DFT results

Crystal & Space group & System & Method & Remark & Volume [Å³/atom] & measured \\
\hline
ordered Ga$_{0.5}$Al$_{0.5}$F$_{3}$ & R$\bar{3}$ & - & r2SCAN+rVV10 & - & 10.7 & - \\
BeUO$_{4}$ & Cmcm & - & r2SCAN+rVV10 & - & 11.9 & - \\
Al$_{2}$SnO(BO$_{3}$)$_{2}$ & R$\bar{3}$ & - & r2SCAN+rVV10 & - & 13.8 & - \\
TiAgAl & I4mm & - & EAM (force field) & doubtful: it relaxed to a cell whose proportions differ from the given one's by over 8% & 17.4 & - \\
RbTl(BF$_{4}$)$_{2}$ & R$\bar{3}$m & - & r2SCAN & - & 15.6 & - \\
HfTi2V2N5 & R-3m & -0.8% uniaxial strain along [0001] & GFN1-xTB (tight binding) & doubtful: it relaxed to a cell whose proportions differ from the given one's by over 8% & 8.6 & - \\
PaNiSn & F$\bar{4}$3m & - & r2SCAN & - & 21.9 & - \\
Na3As-type lithium phosphide & - & - & r2SCAN+rVV10 & - & 14.5 & volume = 14.63 Å³/atom (167 K, diffraction) \\
cadmium sulfate & Cmcm & - & r2SCANh & - & 13.1 & CdSO4 (Pmn21): volume = 12.12 Å³/atom (diffraction) \\
AcAlCl$_{6}$ & C2 & - & r2SCAN+rVV10 & - & 30.1 & - \\
Ba$_{3}$Nb$_{2}$O$_{8}$ & C2 & - & r2SCAN & - & 17.4 & Ba3Nb2O8 (R-3m): volume = 17.29 Å³/atom (diffraction) \\
wurtzite zinc oxide & - & -2% uniaxial strain along [0001] & Tersoff (force field) & - & 11.7 & unstrained ZnO (P63mc): volume = 11.90 Å³/atom (293 K, diffraction) \\